Simulation summary

[r²SCAN] Hf3ScB2N3 [P3m1, no. 156]: formation energy = -1.70 eV/atom
[PBE] CsCl-type BeCo, (210) surface plane, ISPIN = 1: vacuum work function = 4.63 eV
[r²SCAN] KCo2P2 [I4/mmm]: formation energy = -0.58 eV/atom
[PBEsol] L12 Al3Lu [Pm-3m, no. 221]: theoretical energy band gap = 0.00 eV [measured: band gap = 0 eV (a metal, no gap)]
[WC] HfSiO4 [I41/amd], at 12 GPa (remark: doubtful): hole effective mass (harmonic mean over directions) = 2.086 mₑ
[HSE06] ordered Rb0.5K0.5Cl [Fm-3m, no. 225]: theoretical energy band gap = 6.48 eV
[HSE06] TlSe-type TlInS2 [I4/mcm]: cell volume per atom = 26.5 Å3/atom [measured: TlInS2 (P63/mmc): volume = 23.63 Å³/atom (diffraction)]
[r²SCAN] PdBaSi3 [I4mm, no. 107]: cell volume per atom = 19.9 Å3/atom
[Boltzmann equation in PET-MAD (on a structure that the potential relaxed and DFT didn't)] Zn2CaN2 [P-3m1, no. 164], temperature: 300, grain: 50: average phonon thermal conductivity at room temperature from Boltzmann transport with an ML potential = 9.70 W m-1 K-1, maximum directional lattice thermal conductivity κ_lat at room temperature (BTE with MLIP force constants) = 10.40 W m-1 K-1, κ_L along the lowest-κ direction at room temperature (MLIP, BTE) = 8.40 W m-1 K-1, κ_L anisotropy (max/min) at room temperature from the phonon BTE with an ML potential = 1.24, average isotopically pure lattice thermal conductivity at room temperature (BTE, machine-learning potential) = 10.00 W m-1 K-1, average phonon linewidth-to-frequency ratio at room temperature from the Boltzmann transport equation with a machine-learned interatomic potential = 2.6 %
[r²SCAN] Sr3Sb2O3 [P63mc, no. 186]: crystal density = 4.84 g cm⁻³, E_compound − E_competing phases = 156 meV atom⁻¹, cohesion energy = 4.45 eV/atom
[r²SCAN] HgBaO2 [P-6m2, no. 187]: crystal density = 6.65 g cm⁻³, E_compound − E_competing phases = 37 meV atom⁻¹, cohesion energy = 3.77 eV/atom
[PET-OMAD-S+D3(BJ) (machine-learned potential)] ordered ZnS0.5Se0.5 [P-4m2, no. 115], (001) in-plane biaxial strain of -1%: cell volume per atom = 20.0 Å3/atom